Calculated properties

rev-vdW-DF2 gives TiS2O6 [P-3m1, #164] a volume of 13.7 Å³/atom.

HSEsol predicts that Pd5CuTi2 [I4/mmm, #139] (-2.4% biaxial strain in the (001) plane) has a volume of 13.8 Å³/atom.

HSE12s gives ordered YIn1.5Al1.5 [Pmmm, #47] a volume of 21.9 Å³/atom.

r2SCAN gives Sb6O13 [Imm2, #44] a volume of 14.4 Å³/atom.

SevenNet-l3i5 (machine-learned potential) gives CaSrNaKI6 [R3, #146] (-2% uniaxial strain along [11-20]) a volume of 44.9 Å³/atom.

r2SCAN predicts that Ca2Zn3In [Cm] has a volume of 22.3 Å³/atom.

r2SCAN gives Ba4KSb3O12 [Im-3m, #229] a volume of 15.0 Å³/atom.

r2SCAN+D3(BJ)-ATM+SOC predicts that SnAu5 [R32, #155] (+1.5% uniaxial strain along [0001]) has a volume of 18.1 Å³/atom. In the lab, unstrained SnAu5 (R32) shows a volume of 17.88 Å³/atom (diffraction).